Values from experiment

| compound | cell volume V, lab-measured |
|---|---|
| Sr2Sb2O7 (Imma, 44 atoms per cell, powder) | 594.3 Å³, or 13.51 Å³ per atom |
| CoS (NiAs type, P63/mmc, Z = 2) | 50.29 Å³, or 12.57 Å³ per atom |
| LiCaSb (Pnma, 12 atoms per cell) | 293.6 Å³, or 24.46 Å³ per atom |
| Nb2Tl4S11 (P-1, Z = 2, diffraction) | 864.8 Å³, or 25.44 Å³ per atom |
| SmCu2Ge2 (CeAl2Ga2 type, I4/mmm, Z = 2) | 170.8 Å³, or 17.08 Å³ per atom |
| KMgBO3 (P213, Z = 4, 295 K, diffraction) | 319.2 Å³, or 13.30 Å³ per atom |
| ZrSnH4NF7 (Pmna, Z = 4, diffraction) | 653.5 Å³, or 11.67 Å³ per atom |
| Na4OBr2 (anti-K2NiF4 type, I4/mmm, 14 atoms per cell) | 304.7 Å³, or 21.77 Å³ per atom |
| U2N2P (Ce2O2S type, P-3m1, 5 atoms per cell, neutron diffraction) | 82.7 Å³, or 16.54 Å³ per atom |
| NdNi5Sn (P63/mmc, 28 atoms per cell, 14.8 K, neutron powder diffraction) | 412.6 Å³, or 14.74 Å³ per atom |
| ThGa2 (I41/amd, Z = 4, diffraction) | 263.4 Å³, or 21.95 Å³ per atom |
| NdBO3 (Pnma, 20 atoms per cell, diffraction) | 234.6 Å³, or 11.73 Å³ per atom |
| BaTiO3 (cubic perovskite, Pm-3m, Z = 1, cubic phase, stable above 393 K) | 64.57 Å³, or 12.91 Å³ per atom |
| Cr (α-Mn type, I-43m, 58 atoms per cell, 298 K, electrodeposited, X-ray diffraction) | 666.5 Å³, or 11.49 Å³ per atom |
| AgInSe2 (chalcopyrite, I-42d, Z = 4, X-ray diffraction) | 433.3 Å³, or 27.08 Å³ per atom |
| ZrMn2 (C14, P63/mmc, 12 atoms per cell, X-ray diffraction) | 181.4 Å³, or 15.12 Å³ per atom |
| Sc6WO12 (R-3, hexagonal axes, 57 atoms per cell) | 641.3 Å³, or 11.25 Å³ per atom |
| Li2SrSiO4 (P3121, 24 atoms per cell) | 272.2 Å³, or 11.34 Å³ per atom |
| H5C5NO (P212121, Z = 4, diffraction) | 441.9 Å³, or 9.21 Å³ per atom |
| BaSbClO2 (Cmcm, Z = 4, diffraction) | 412.6 Å³, or 20.63 Å³ per atom |
| NaO (P-62m, 12 atoms per cell, diffraction) | 149.8 Å³, or 12.48 Å³ per atom |
| GdMgNi4 (F-43m, Z = 4, powder X-ray diffraction) | 348.5 Å³, or 14.52 Å³ per atom |
| GaAs (zinc-blende, F-43m, 8 atoms per cell) | 179.4 Å³, or 22.43 Å³ per atom |
| Sb2O3 (valentinite (orthorhombic), Pccn, Z = 4, 300 K, powder XRD full-profile refinement) | 332.2 Å³, or 16.61 Å³ per atom |
| Mg3Nb6O11 (P-3m1, Z = 1, diffraction) | 236.1 Å³, or 11.80 Å³ per atom |
| UH8C6O6 (P-1, 42 atoms per cell, 293 K, diffraction) | 442.8 Å³, or 10.54 Å³ per atom |
| Cs2WI6 (Fm-3m, Z = 4, single crystal, 296 K, single-crystal X-ray diffraction) | 1491 Å³, or 41.41 Å³ per atom |
| CaCu3Ti4O12 (cubic perovskite-related, Im-3, 40 atoms per cell) | 404.1 Å³, or 10.10 Å³ per atom |
| CuPH8C3NO3F2 (P21/c, 76 atoms per cell, 120 K, diffraction) | 710.3 Å³, or 9.35 Å³ per atom |
| NiFe2O4 (Fd-3m, Z = 8) | 579.5 Å³, or 10.35 Å³ per atom |
| VO (cubic, Fm-3m, 8 atoms per cell) | 67.02 Å³, or 8.38 Å³ per atom |
| KGdTe2 (R-3m, hexagonal axes, Z = 3, diffraction) | 427.9 Å³, or 35.66 Å³ per atom |